Measurements on CrAs (Pnma) find an ordered moment of 1.7 μB (orthorhombic MnP-type, powder, for Cr, neutron diffraction).
Task: estimate the PBE+U result for orthorhombic CrAs.
Answer: spin moment of chromium 3.32 μB and spin moment of arsenic 0.35 μB

Task: estimate the HSE06+D3 result for A15 Cr3Ga (space group #223).
Answer: spin moment of chromium 3.35 μB